crystal  symmetry  theory  result  experiment
Na4Sn3O8  P4132  DFT (r2SCAN)  formation enthalpy -1.9 eV/atom  -
rock-salt TiN  -  DFT (r2SCAN)  cell volume per atom 10 Å³/atom  volume 9.49 Å³/atom (diffraction)
Mn₆Au₂Sn  P4/nmm, no. 129  DFT (r2SCAN)  density 9.61 g/cm^3; cohesive energy E_c 3.50 eV/atom; electronic density of states at the Fermi level N(E_F) 0.30 per eV per atom  -
Y2Co15Cu2  C2  DFT (r2SCAN)  max. atomic moment 1.94 μ_B; μ_0M 1.21 T; Fermi-level spin polarization magnitude 59 %; ferromagnetic stabilization energy relative to the lowest competing magnetic order 92 meV per magnetic atom  -